Crystal; Symmetry; Case; Method; Remark; Result; expt.
CrRh2; C2/m; -; PBEsol+DMFT; -; γ 14.649 mJ/(mol K²); -
CdFe3N4; Pc; -; PBEsol+DMFT; -; γ 20.672 mJ/(mol K²); -
La3Co13B2; P6/mmm; -; DFT (r2SCAN); -; "E above hull 94 meV per atom; energy of cohesion 4.80 eV/atom; DOS(EF) 0.93 per eV per atom; bare linear specific-heat coefficient γb 39.6 mJ/(mol K²); theoretical density 8.22 g cm⁻³"; -
clinopyroxene MgGeO3; C2/c; -; DFT (r2SCAN); -; "V(300 K) 11.01 Å^3/atom; density ρ at T = 300 K 4.37 g cm⁻³; bulk modulus without zero-point or thermal effects 124 GPa; bulk modulus K at T = 0 K 119 GPa; bulk modulus K at T = 300 K 116 GPa; isobaric heat capacity at 300 K 90.0 J/(mol K)"; "volume = 10.88 Å³/atom (293 K, diffraction), bulk modulus = 127 GPa (high-clinoenstatite, powder, 298 K, Birch-Murnaghan fit with K' fixed at 4, high-pressure XRD); MgGeO3 (ilmenite, R-3): density = 4.97 g/cm³"
Ti2Se3; C2/m; -; DFT (r2SCAN); -; "E above hull 35 meV per atom; energy of cohesion 4.71 eV/atom; DOS(EF) 0.47 per eV per atom; bare linear specific-heat coefficient γb 5.50 mJ/(mol K²); theoretical density 5.35 g cm⁻³"; -
Ti2AlN; P6_3/mmc; -; PBEsol+DMFT; -; γ 5.340 mJ/(mol K²); Sommerfeld coefficient = 5.92 mJ/(mol K²) (MAX phase, low-temperature heat capacity)
CuAu3In; Pmmn; -; DFT (r2SCAN); -; "E above hull 52 meV per atom; energy of cohesion 3.40 eV/atom; DOS(EF) 0.34 per eV per atom; bare linear specific-heat coefficient γb 4.05 mJ/(mol K²); theoretical density 13.91 g cm⁻³; heat of formation with spin-orbit effects included -0.097 eV/atom"; -
TlErP2Se6; P2_1; -; r²SCAN+rVV10; -; "constant-volume heat capacity at 50 K 103 J/(mol K); constant-volume heat capacity at 100 K 166 J/(mol K); constant-volume heat capacity at 200 K 212 J/(mol K); constant-volume heat capacity at 298 K 229 J/(mol K); constant-volume heat capacity at 600 K 244 J/(mol K); constant-volume heat capacity at 1000 K 247 J/(mol K)"; -
Mn2Al5Ge5; Cmcm; -; DFT (r2SCAN); -; "E above hull 115 meV per atom; energy of cohesion 3.68 eV/atom; DOS(EF) 0.34 per eV per atom; bare linear specific-heat coefficient γb 9.6 mJ/(mol K²); theoretical density 5.13 g cm⁻³"; -
Sc3Ru2Al; P4/mmm; (110) slab, 4.6 Å slab; PBEsol+DMFT; -; γ 9.312 mJ/(mol K²); -
ZrPd2Cd; Fm-3m; -; PBEsol+DMFT; -; γ 6.424 mJ/(mol K²); -
La3Mg7Pt4; C2/m; -; DFT (r2SCAN); -; "E above hull 36 meV per atom; energy of cohesion 4.09 eV/atom; DOS(EF) 0.62 per eV per atom; bare linear specific-heat coefficient γb 20.3 mJ/(mol K²); theoretical density 7.28 g cm⁻³; heat of formation with spin-orbit effects included -0.750 eV/atom"; -
cubic Laves phase TiCo2; -; -; PBEsol+DMFT; -; γ 15.075 mJ/(mol K²); -
TiAl; I4_1/amd; -; DFT (r2SCAN); -; "E above hull 43 meV per atom; energy of cohesion 4.54 eV/atom; DOS(EF) 0.42 per eV per atom; bare linear specific-heat coefficient γb 1.96 mJ/(mol K²); theoretical density 3.83 g cm⁻³"; "TiAl (L1_0, P4/mmm): cohesive energy = 4.51 eV per atom; TiAl (P4/mmm): density = 3.91 g/cm³"
skutterudite PrOs4P12; -; -; DFT (r2SCAN); 4f levels left out; "E above hull 11 meV per atom; DOS(EF) 0.28 per eV per atom; bare linear specific-heat coefficient γb 11.2 mJ/(mol K²); theoretical density 7.94 g cm⁻³; heat of formation with spin-orbit effects included -0.674 eV/atom"; Sommerfeld coefficient = 56.4 mJ/(mol K²) (filled skutterudite, specific heat)
Sc3P2S; P-3m1; -; DFT (r2SCAN); -; "E above hull 11 meV per atom; energy of cohesion 5.52 eV/atom; DOS(EF) 0.25 per eV per atom; bare linear specific-heat coefficient γb 3.48 mJ/(mol K²); theoretical density 3.43 g cm⁻³"; -